Calculations on AgSc(SeO₄)₂ (No. 12) with DFT-r2SCAN yield a V/N of 14.7 Å³/atom.
With DFT-r2SCAN, we obtain for Ti₆Co₅Pt (No. 71) a V/N of 13.8 Å³/atom.
With r2SCAN+rVV10, we obtain for UV₂Se₆ (No. 12) a V/N of 24.4 Å³/atom.
With r2SCAN+U, we obtain for Yb2VF8 (P-1) a V/N of 13.1 Å³/atom.
Calculations on Rb₂BrF (No. 129) with r2SCAN+rVV10 yield a V/N of 31.6 Å³/atom.
With DFT-r2SCAN, we obtain for Sr2ZnAl2 (C2/m) a V/N of 27.6 Å³/atom.
Calculations on Na₄BaAs₂ (No. 166) (biaxially strained by +3% in the (101̄0) plane) with DFT-r2SCAN yield a V/N of 28.2 Å³/atom.
With DFT-r2SCAN, we obtain for ErIrSi (No. 62) a V/N of 17.4 Å³/atom. As measured, ErIrSi (Pnma) has a volume of 17.38 Å³/atom (diffraction).
With DFT-r2SCAN, we obtain for barium calcium carbonate (BaCa(CO₃)₂) (No. 15) a V/N of 13.5 Å³/atom. When BaCa(CO3)2 (P21) is measured, the volume is 13.45 Å³/atom (diffraction).
With DFT-r2SCAN, we obtain for monoclinic GaAlO3 (C2/m) a V/N of 9.8 Å³/atom.
With SevenNet-l3i5 (machine-learned potential), we obtain for Lu₆Al₂CO (No. 123) (m/n superlattice, m = 1, n = 1) a V/N of 20.6 Å³/atom.
Calculations on Ga₄N₃P (No. 160) (external pressure of 6 GPa) with PET-OMAD-S (machine-learned potential) yield a V/N of 12.7 Å³/atom.
Calculations on wurtzite beryllium monoxide with DFT-r2SCAN yield a V/N of 6.9 Å³/atom. Experiment gives it a volume of 6.90 Å³/atom (diffraction).
Calculations on LuSc₃O₆ (No. 146) with DFT-r2SCAN yield a V/N of 12.4 Å³/atom.
With r2SCAN-L, we obtain for CuGaI₄ (No. 82) (external pressure of 1 GPa) a V/N of 34.5 Å³/atom. Experiment gives CuGaI4 (I-4) at ambient pressure a volume of 35.91 Å³/atom (diffraction).
With DFT-r2SCAN, we obtain for RbAlSi (No. 129) a V/N of 27.1 Å³/atom.
With r2SCAN+U, we obtain for GdMnGe₂O₇ (No. 67) a V/N of 11.5 Å³/atom.
Calculations on TaPt2Se3Te3 (P3m1) with rev-vdW-DF2 yield a V/N of 24.2 Å³/atom.
With DFT-r2SCAN, we obtain for MgCdS2 (Cm) a V/N of 24.0 Å³/atom.
Calculations on Cu4FeGe2S7 (C2) with DFT-r2SCAN yield a V/N of 18.3 Å³/atom.
Calculations on La₄AgTe₂Se (No. 10) with r2SCAN+rVV10 yield a V/N of 31.6 Å³/atom.
With DFT-r2SCAN, we obtain for TiCoGe (No. 62) a V/N of 13.6 Å³/atom.
With DFT-r2SCAN, we obtain for Y₁₇Mg₁₁Pt₈ (No. 47) a V/N of 25.2 Å³/atom.
With DFT-r2SCAN, we obtain for PuOs₂ (No. 194) a V/N of 18.0 Å³/atom. When PuOs2 (Fd-3m) is measured, the volume is 17.79 Å³/atom (diffraction).